Calculated properties

LDA gives HgPbSSe (space group P3m1, no. 156) a hole mass (harmonic mean over directions) of 0.664 m_e.
GGA-PBEsol gives Ga3AlP4 (space group I-42m) (on the lattice of Ga3AlAs4) a hole mass (harmonic mean over directions) of 0.183 m_e.
GGA-PBEsol gives y-YDS (+1% uniaxial deformation along [100]) a hole mass (harmonic mean over directions) of 4.209 m_e, an energy relative to the unstrained cell of 0.397 meV/atom and a uniaxial stress, positive in tension of 1.087 GPa.
r2SCAN+D3(BJ)-ATM predicts that GaSc3O6 (space group R3, no. 146) (pressurized to 5 GPa) has a hole mass (harmonic mean over directions) of 1.280 m_e.
BLYP predicts that AlBaGeH (space group P3m1, no. 156) (under biaxial strain of -1% in the (0001) plane) (remark: doubtful) has a hole mass (harmonic mean over directions) of 0.185 m_e.
GGA-PBE gives cubic BAs (space group F-43m) (+2% biaxial strain in the (001) plane) a hole mass (harmonic mean over directions) of 0.218 m_e, an energy relative to the unstrained cell of 9.445 meV/atom and a mean in-plane stress, positive in tension of 5.590 GPa.
WC predicts that wurtzite ZnO (space group P63mc) (+1.6% biaxial strain in the (0001) plane) has a hole mass (harmonic mean over directions) of 0.451 m_e, an energy relative to the unstrained cell of 3.455 meV/atom and a mean in-plane stress, positive in tension of 2.879 GPa. Measurements on unstrained ZnO (wurtzite, P63mc) find a hole mass of 0.59 m_e (single value).
PBEsol+D3 predicts that wurtzite zinc(II) sulfide (space group P63mc, no. 186) (under biaxial strain of -1% in the (0001) plane) has a hole mass (harmonic mean over directions) of 0.433 m_e, an energy relative to the unstrained cell of 2.343 meV/atom and a mean in-plane stress, positive in tension of -1.735 GPa. As measured, unstrained ZnS (P63mc) has a hole mass of 1.4 m_e (along c, top).
GGA-PBEsol predicts that ZnBeS2 (space group P-4m2, no. 115) has a hole mass (harmonic mean over directions) of 0.432 m_e, a shear modulus (Hill average) of 46.57 GPa, a Young's modulus (Hill average) of 118.7 GPa, an elastic constant C11 of 157.6 GPa and an elastic constant C12 of 36.22 GPa.
GGA-PBEsol predicts that Hf5SiN8 (space group R-3m, no. 166) (remark: doubtful) has a hole mass (harmonic mean over directions) of 0.604 m_e.
r²SCAN gives yttrium niobate (space group P21, no. 4) a hole mass (harmonic mean over directions) of 1.781 m_e, a shear modulus (Hill average) of 78.03 GPa, a Young's modulus (Hill average) of 197.9 GPa, a Poisson's ratio (Hill average) of 0.268 and a longitudinal speed of sound in a polycrystal of 6.589 km/s.
LDA gives cesium sodium scandium chloride (space group P4/mmm, no. 123) (pressurized to 8 GPa) (remark: doubtful) a hole mass (harmonic mean over directions) of 1.605 m_e.
r2SCAN+rVV10 predicts that chalcopyrite silver aluminium telluride has a hole mass (harmonic mean over directions) of 0.301 m_e.
optB88-vdW predicts that delafossite RhCuO2 (space group R-3m, no. 166) (+1.6% uniaxial deformation along [1-100], cell otherwise fixed) (remark: doubtful) has a hole mass (harmonic mean over directions) of 1.947 m_e.
r²SCAN gives GaB2N2P (space group P3m1, no. 156) a hole mass (harmonic mean over directions) of 0.357 m_e.
GGA-PBE predicts that rock salt strontium sulphide (space group Fm-3m, no. 225) (under biaxial strain of -0.75% in the (001) plane) has a hole mass (harmonic mean over directions) of 0.517 m_e.